Calculated properties

Crystal & Space group & System & Theory & Remark & Highest Γ-point phonon frequency [cm-1] & measured \\
\hline
Bi2Te2Se & Immm & - & MACE-MPA-0 (machine-learned potential) & without LO-TO splitting & 125 & Bi2Te2Se (R-3m): highest zone-centre phonon 157.7 cm⁻¹ (8 K, Raman scattering) \\
LuAgTe2 & P3m1 & - & r²SCANh & without LO-TO splitting & 161 & - \\
Ti3S2Se4 & P3m1 & +1% biaxial strain in the (0001) plane, other dimensions held & r²SCAN+D3(BJ) & without LO-TO splitting & 357 & - \\
YAuS2 & P2/m & - & r²SCAN & without LO-TO splitting & 338 & - \\